Task: estimate the DFT (PBEsol) result for KNO3 [R3m] (at 4 GPa).
Answer: lowest optical phonon at the zone centre (negative if imaginary) 144.3 cm⁻¹

Task: estimate the PBEsol+DMFT at 600 K result for O′3-type Na3Co2SbO6.
Answer: magnetic ions' share of the states at the poorer edge of the gap by DMFT, taken as 0 if there is no gap or a wide band sets it 0.0 % and mean lasting moment of the Co atoms by DMFT 2.9 μB

Task: estimate the PET-OMat-S (machine-learned potential) result for rammelsbergite (nickel diarsenide) (+1.2% strain applied along the [010] axis).
Answer: lowest optical phonon at the zone centre (negative if imaginary) 124.0 cm⁻¹

Task: estimate the PET-OMAD-S (machine-learned potential) result for B2 ScCd.
Answer: shear modulus (Hill average) 29.81 GPa, Young's modulus (Hill average) 78.27 GPa, elastic constant C11 84.96 GPa, elastic constant C12 62.13 GPa, elastic constant C44 55.42 GPa and highest zone-centre vibration of the computed cell 195.1 cm⁻¹

Task: estimate the r2SCAN meta-GGA result for Li3MnAgAs2 [#24].
Answer: formation energy -0.56 eV/atom

Q: What does r2SCAN meta-GGA give for TiPd3In2 [#164]?
A: The density is 9.86 g/cm³, the energy above competing phases is 6 meV/atom, the cohesive energy is 4.23 eV/atom and the states at Fermi level is 0.40 per eV per atom.

Q: What does DFT (PBEsol) give for hcp titanium (+1.6% isotropic strain within the (0001) plane)?
A: The volume is 17.0 Å³/atom.
In experiments on unstrained Ti (P63/mmc), the volume is 17.66 Å³/atom (diffraction).

Q: What does DFT (PBEsol) give for ZrCoAs [#216]?
A: The long-wavelength refractive index (mean over directions) is 4.244 and the birefringence (extraordinary less ordinary index) is 0.000.

Task: estimate the PBEsol with the coupling to phonons result for BaAu [#225].
Answer: Sommerfeld coefficient γ 3.65 mJ/(mol K²)

Task: estimate the r²SCAN+rVV10 result for LiBeBr3 [C2/m].
Answer: density 3.77 g/cm³, energy above competing phases 34 meV/atom and cohesive energy 3.34 eV/atom

Task: estimate the r2SCAN meta-GGA result for Ga4P2AsSb [Amm2].
Answer: volume 22.9 Å³/atom

Task: estimate the DFT (PBEsol) result for ZrB12 (zirconium dodecaboride) [#225].
Answer: lowest plasma frequency of any direction 6.57 eV, highest plasma frequency of any direction 6.57 eV, root-mean-square Fermi velocity 11.38 10⁵ m/s, resistivity times mean free path 13.0 10⁻¹⁶ Ω m², resistivity times mean free path, along the best axis 13.0 10⁻¹⁶ Ω m² and resistivity times mean free path, along the worst axis 13.0 10⁻¹⁶ Ω m²

Q: What does rev-vdW-DF2 give for Hf2ZrTi2N5 [#8] (-1.2% isotropic strain within the (010) plane)?
A: The calculated band gap is 0.00 eV.

Task: estimate the rev-vdW-DF2 result for a two-dimensional crystal of GeBi2SeTe3 (bilayer, 180° twist, Te on top of Se) (remark: doubtful).
Answer: binding energy of the two layers 0.328 J/m²

Task: estimate the HSE06 hybrid DFT result for Ca2Os2O7 [Fd-3m].
Answer: largest atomic moment 1.31 μB, magnetisation 0.00 T and lead of parallel spins over the best other order -174 meV per magnetic atom

Task: estimate the SCAN result for TiAl (titanium aluminide) [#164].
Answer: density of states within about 0.2 eV of the Fermi level 0.707 states/eV per atom and mean Fermi velocity 3.961 10⁵ m/s

Task: estimate the r2SCAN meta-GGA result for TiMoN [#109].
Answer: lowest optical phonon at the zone centre (negative if imaginary) 119.3 cm⁻¹

Task: estimate the PBEsol+DMFT at 600 K, paramagnetic result for Ni4MnO5 [#166] (double counting: following, kelvin: 600).
Answer: paramagnet's gap by DMFT 4.0 eV, paramagnet's largest lasting local moment along one axis by DMFT 4.8 μB and largest instantaneous local moment along one axis by DMFT 4.83 μB

Task: estimate the r2SCAN meta-GGA result for Ba8HfSn7O24 [#123].
Answer: hole mass in the heaviest direction 2.29 mₑ, holes' distance to the next band at their edge 0.00 eV, electrons' least distance to the next band, among the states near their edge 2.10 eV, holes' least distance to the next band, among the states near their edge 0.00 eV, distance from the electrons' edge to the other spin's 0.00 eV and distance from the holes' edge to the other spin's 0.00 eV

Q: What does PET-OMat-S (machine-learned potential) give for a (11-20)-oriented GeSiC surface [#156] (6.6 Å slab)?
A: The surface energy is 0.97 J/m2.

Q: What does r2SCAN meta-GGA give for ZrWN3 [#63]?
A: The density is 9.86 g/cm³, the cohesive energy is 6.71 eV/atom and the states at Fermi level is 0.26 per eV per atom.

Q: What does HSEsol give for tetragonal bismuth oxybromide?
A: The formation energy is -1.16 eV/atom.
Measurements on it find a formation enthalpy of -297 kJ/mol.

Q: What does DFT (PBE) give for Gd3PSe3 [#161]?
A: The largest atomic moment is 6.90 μB, the magnetisation is 0.49 T and the lead of parallel spins over the best other order is -6 meV per magnetic atom.

Q: What does r2SCAN meta-GGA give for LiBaBi [P63/mmc]?
A: The calculated band gap is 1.00 eV.

Q: What does r2SCAN meta-GGA give for MnSc2CrO6 [P21/c]?
A: The formation energy is -3.03 eV/atom.

Q: What does DFT (PBE) give for UNTe [P4/nmm]?
A: The largest atomic moment is 0.93 μB, the magnetisation is 0.18 T, the size of the spin polarisation at Fermi level is 100 % and the lead of parallel spins over the best other order is 10 meV per magnetic atom.

Q: What does SevenNet-l3i5 (machine-learned potential) give for Mo2CAl [#187]?
A: The lowest optical phonon at the zone centre (negative if imaginary) is 122.2 cm⁻¹.

Task: estimate the r²SCAN+D4 result for Ti4Nb2Te6Se3 [#8].
Answer: net magnetic moment 0.24 μB/atom

Task: estimate the r2SCAN meta-GGA result for ZrNbN [#156] (in the unit cell of ZrWN).
Answer: phonon-limited resistivity at 300 K 23.3 μΩ cm

Task: estimate the RPBE result for Cu (copper) [#225].
Answer: volume 12.4 Å³/atom
When it is measured, the volume is 11.81 Å³/atom (diffraction).

Q: What does GW (G0W0@PBE) give for zinc-blende BP [F-43m] (-1% uniaxial strain along [111])?
A: The calculated band gap is 1.83 eV.
As measured, unstrained BP (zinc blende, F-43m) has a band gap of 2.0 eV.

Task: estimate the r2SCAN meta-GGA result for RaBaO2 [#59].
Answer: net magnetic moment 0.00 μB/atom